Simulation summary

CaBi2 in Cmcm by r2SCAN + SOC (remark: The undoped crystal's own electrons and holes change the coefficient by 10 μV/K or more up to 10²¹ per cm³ at 300 K, up to 10²¹ at 600 K and up to 10²¹ at 900 K, and the second set's often at heavier doping and lower temperature too. Those values, of which some even have their sign reversed, hang on the overlap, and on giving electrons and holes the same relaxation time. r2SCAN can close a real gap) → undoped Seebeck coefficient (300 K) -20 μV/K, undoped Seebeck coefficient (600 K) -32 μV/K, undoped Seebeck coefficient (900 K) -36 μV/K
gallium antimonide by PET-OMAD-S (machine-learned potential) → shear modulus (Hill average) 26.07 GPa, Young's modulus (Hill average) 66.22 GPa, elastic constant C11 70.71 GPa, elastic constant C12 36.60 GPa, elastic constant C44 34.65 GPa, Poisson's ratio (Hill average) 0.270 [lab value: shear modulus = 34.2 GPa (isotropic average of measured elastic constants), Young's modulus = 88 GPa (zincblende, isotropic polycrystal average), C11 = 88.49 GPa (zincblende, single crystal, 298 K), C12 = 40.37 GPa, C44 = 43 GPa, Poisson's ratio = 0.248 (isotropic average of measured elastic constants)]
BaRuIn3 in Pm-3m by r²SCAN → mean Bader charge (Ba) 1.13 e, mean Bader charge (Ru) -0.99 e, mean Bader charge (In) -0.05 e
Sr6Ag16N in Im-3m by r²SCAN → interband ε2 (3 eV) 4.3, interband ε2 (5 eV) 3.8